Calculated properties

| compound | space group | case | method | remark | result | experiment |
|---|---|---|---|---|---|---|
| monoclinic C$_{2}$H$_{6}$Zn | P2$_{1}$/c | - | r2SCAN+rVV10 shifted to the HSE06 gap | - | refractive index along c* at a wavelength of 589 nm 1.67; refractive index at 589 nm for light polarized along a 1.76; refractive index along the b axis at 589 nm 1.77 | - |
| film of crystalline IrPt on a-ZrO$_{2}$, with 2 O/nm² at the interface | - | - | r2SCAN | a learned potential made the glass | Φ$_{m}$,vac (separated metal slab) 5.992 eV; work of separation W$_{sep}$ without relaxation 1.723 J m-2 | - |
| tetragonal La$_{2}$Zn$_{4}$InGa$_{3}$ | P-4m2 | - | r2SCAN | - | mean La Bader volume 23.3 Å³; mean Zn Bader volume 17.8 Å³; mean In Bader volume 23.2 Å³; mean Ga Bader volume 20.6 Å³ | - |
| tetragonal TiPdCuAu | I-4m2 | - | r2SCAN + SOC | - | Ti orbital moment for magnetization along the c axis -0.010 μ_B; Pd orbital moment for magnetization along the c axis 0.006 μ_B; Cu orbital moment for magnetization along the c axis 0.004 μ_B; Au orbital moment for magnetization along the c axis 0.005 μ_B; orbital moment of Ti for a-axis magnetisation 0.003 μ_B; orbital moment of Pd for a-axis magnetisation 0.005 μ_B | - |
| hexagonal MgO (magnesium oxide) | P6$_{3}$mc | absolute temperature 300 K | r2SCAN | - | phononic part of the thermal conductivity for heat flow along the crystallographic a axis 91 W/(m K); κ$_{ph}$ ∥ b 91 W/(m K); lattice thermal conductivity along [001] 75 W/(m K) | MgO (Fm-3m): thermal conductivity 37.7 W/(m K) (298 K), thermal conductivity 60 W/(m K) (295 K) |
| cubic MgAl$_{2}$O$_{4}$(100)/perovskite CaSnO$_{3}$(010) junction, lattice match 2 | - | - | r2SCAN+rVV10 with HSE06 band edges | - | valence band offset E$_{v}$(MgAl$_{2}$O$_{4}$) − E$_{v}$(CaSnO$_{3}$) 0.239 eV; conduction band offset E$_{c}$(MgAl$_{2}$O$_{4}$) − E$_{c}$(CaSnO$_{3}$) 3.30 eV | - |
| BaAl4O7 | Pnma | C on O's site, site 8d at 0.19 0.53 0.15 | r2SCAN with HSE06 band edges | - | number of unpaired spins in charge state +4 0.00; number of unpaired spins in charge state 0 0.00; number of unpaired spins in charge state -1 1; number of unpaired spins in charge state -2 0.00 | - |
| tetragonal NaGaPo$_{2}$ | I4/mcm | - | r2SCAN+rVV10 | - | principal EFG component V$_{zz}$ at the Na site 0.22 ×10²¹ V/m²; electric field gradient asymmetry η at the sodium nucleus 0.00; magnitude of e²qQ/h at the Na site 0.546 MHz; Na NQR frequency ν$_{NQR}$ (highest line) 0.273 MHz; electric field gradient asymmetry η at the gallium nucleus 0.00 | - |